As measured, LuPO4 (I41/amd) has a linear thermal expansion coefficient of 6.2 10⁻⁶/K (zircon, 293 to 1273 K, dilatometer), a linear thermal expansion coefficient of 6 10⁻⁶/K (in the basal plane, 298 to 1273 K, high-temperature powder XRD), a linear thermal expansion coefficient of 7.2 10⁻⁶/K (along c, 298 to 1273 K, high-temperature powder XRD) and a heat capacity of 99.72 J/(mol K) (298.15 K, fit to adiabatic and drop calorimetry). PBEsol gives zircon-type LuPO4 a lowest optical phonon frequency at Γ (imaginary shown as negative) of 112.5 cm-1, an average linear thermal expansion coefficient at 300 K of 4.527 ppm/°C, a CTE perpendicular to c at 300 K of 4.162 ppm/°C, a linear thermal expansion coefficient parallel to the c axis at 300 K of 5.257 ppm/°C, a thermodynamic Grüneisen parameter γth at 300 K of 0.859 and a Cp(300 K) of 100.98 J/(mol K).

PBEsol gives orthorhombic TaPd2 (Immm, #71) a lowest optical phonon frequency at Γ (imaginary shown as negative) of 122.0 cm-1, an average linear thermal expansion coefficient at 300 K of 8.561 ppm/°C, a thermodynamic Grüneisen parameter γth at 300 K of 2.252, a Cp(300 K) of 74.22 J/(mol K) and a 298.15 K entropy of 108.63 J/(mol K).

PBEsol gives BaSn (Cmcm) a lowest optical phonon frequency at Γ (imaginary shown as negative) of 58.03 cm-1, an average linear thermal expansion coefficient at 300 K of 14.18 ppm/°C, a thermodynamic Grüneisen parameter γth at 300 K of 1.234, a Cp(300 K) of 50.54 J/(mol K) and a 298.15 K entropy of 100.26 J/(mol K).

PET-OMAD-S (machine-learned potential) gives cubic IrSn2 (Fm-3m, #225) a lowest optical phonon frequency at Γ (imaginary shown as negative) of 144.7 cm-1, an average linear thermal expansion coefficient at 300 K of 9.689 ppm/°C, a thermodynamic Grüneisen parameter γth at 300 K of 1.839, a Cp(300 K) of 73.62 J/(mol K) and a 298.15 K entropy of 119.70 J/(mol K).

PBEsol predicts that cubic LiCu2Si (Fm-3m, #225) has a lowest optical phonon frequency at Γ (imaginary shown as negative) of 139.3 cm-1, an average linear thermal expansion coefficient at 300 K of 17.52 ppm/°C, a thermodynamic Grüneisen parameter γth at 300 K of 1.965, a Cp(300 K) of 90.12 J/(mol K) and a 298.15 K entropy of 107.96 J/(mol K).

PBEsol predicts that Heusler HfNi2Ga has a lowest optical phonon frequency at Γ (imaginary shown as negative) of 118.8 cm-1, an average linear thermal expansion coefficient at 300 K of 11.88 ppm/°C, a thermodynamic Grüneisen parameter γth at 300 K of 2.135, a Cp(300 K) of 99.48 J/(mol K) and a 298.15 K entropy of 146.80 J/(mol K).

Measurements on LaNi2 (phase not stated) find a heat capacity of 77.06 J/(mol K) (298.15 K) and a standard entropy of 121.95 J/(mol K) (298.15 K, heat capacity integration). PBEsol gives C15 LaNi2 a lowest optical phonon frequency at Γ (imaginary shown as negative) of 103.8 cm-1, an average linear thermal expansion coefficient at 300 K of 14.27 ppm/°C, a thermodynamic Grüneisen parameter γth at 300 K of 1.945, a Cp(300 K) of 75.15 J/(mol K) and a 298.15 K entropy of 116.91 J/(mol K).

PBEsol gives rhombohedral MgZnO2 (R-3m, #166) a lowest optical phonon frequency at Γ (imaginary shown as negative) of 164.5 cm-1, an average linear thermal expansion coefficient at 300 K of 11.78 ppm/°C, a CTE perpendicular to c at 300 K of 11.68 ppm/°C, a linear thermal expansion coefficient parallel to the c axis at 300 K of 11.96 ppm/°C, a thermodynamic Grüneisen parameter γth at 300 K of 1.754 and a Cp(300 K) of 81.76 J/(mol K).

As measured, LuVO4 (zircon, I41/amd) at ambient pressure has a linear thermal expansion coefficient of 6.34 10⁻⁶/K (298 to 1273 K, average over axes, high-temperature XRD). PBEsol predicts that zircon-type LuVO4 (I41/amd) (at 3 GPa) has a lowest optical phonon frequency at Γ (imaginary shown as negative) of 77.52 cm-1, an average linear thermal expansion coefficient at 300 K of 2.642 ppm/°C, a thermodynamic Grüneisen parameter γth at 300 K of 0.517, a Cp(300 K) of 111.36 J/(mol K) and a 298.15 K entropy of 121.08 J/(mol K).

PET-OMAD-S (machine-learned potential) predicts that tetragonal TaMo2 (I4/mmm, #139) has a lowest optical phonon frequency at Γ (imaginary shown as negative) of 160.7 cm-1, an average linear thermal expansion coefficient at 300 K of 5.277 ppm/°C, a CTE perpendicular to c at 300 K of 4.982 ppm/°C, a linear thermal expansion coefficient parallel to the c axis at 300 K of 5.867 ppm/°C, a thermodynamic Grüneisen parameter γth at 300 K of 1.531 and a Cp(300 K) of 70.68 J/(mol K).

PET-OMAD-S (machine-learned potential) predicts that A15 Ta3Au has a lowest optical phonon frequency at Γ (imaginary shown as negative) of 71.58 cm-1, an average linear thermal expansion coefficient at 300 K of 8.018 ppm/°C, a thermodynamic Grüneisen parameter γth at 300 K of 2.013, a Cp(300 K) of 98.60 J/(mol K) and a 298.15 K entropy of 168.20 J/(mol K).

PBEsol predicts that trigonal CdHgS2 (P3m1, #156) has a lowest optical phonon frequency at Γ (imaginary shown as negative) of 32.74 cm-1, an average linear thermal expansion coefficient at 300 K of 3.173 ppm/°C, a CTE perpendicular to c at 300 K of 2.474 ppm/°C, a linear thermal expansion coefficient parallel to the c axis at 300 K of 4.572 ppm/°C, a thermodynamic Grüneisen parameter γth at 300 K of 0.375 and a Cp(300 K) of 93.36 J/(mol K).

PBEsol predicts that tetragonal SnSiGe2 (P-4m2, #115) has a lowest optical phonon frequency at Γ (imaginary shown as negative) of 65.62 cm-1, an average linear thermal expansion coefficient at 300 K of 5.121 ppm/°C, a CTE perpendicular to c at 300 K of 4.868 ppm/°C, a linear thermal expansion coefficient parallel to the c axis at 300 K of 5.628 ppm/°C, a thermodynamic Grüneisen parameter γth at 300 K of 0.644 and a Cp(300 K) of 91.40 J/(mol K).

As measured, NiSbS (P213) has a linear thermal expansion coefficient of 11.1 10⁻⁶/K (ullmannite, 298 K). PET-OMAD-S (machine-learned potential) gives ullmannite (NiSbS) a lowest optical phonon frequency at Γ (imaginary shown as negative) of 88.94 cm-1, an average linear thermal expansion coefficient at 300 K of 11.09 ppm/°C, a thermodynamic Grüneisen parameter γth at 300 K of 1.570, a Cp(300 K) of 70.35 J/(mol K) and a 298.15 K entropy of 90.30 J/(mol K).

PBEsol gives L12 AuPd3 a lowest optical phonon frequency at Γ (imaginary shown as negative) of 129.1 cm-1, an average linear thermal expansion coefficient at 300 K of 10.66 ppm/°C, a thermodynamic Grüneisen parameter γth at 300 K of 2.320, a Cp(300 K) of 101.52 J/(mol K) and a 298.15 K entropy of 151.08 J/(mol K).

PBEsol gives tetragonal ZrNi2Si2 (I4/mmm, #139) a lowest optical phonon frequency at Γ (imaginary shown as negative) of 171.6 cm-1, an average linear thermal expansion coefficient at 300 K of 8.511 ppm/°C, a thermodynamic Grüneisen parameter γth at 300 K of 1.728, a Cp(300 K) of 111.60 J/(mol K) and a 298.15 K entropy of 124.25 J/(mol K).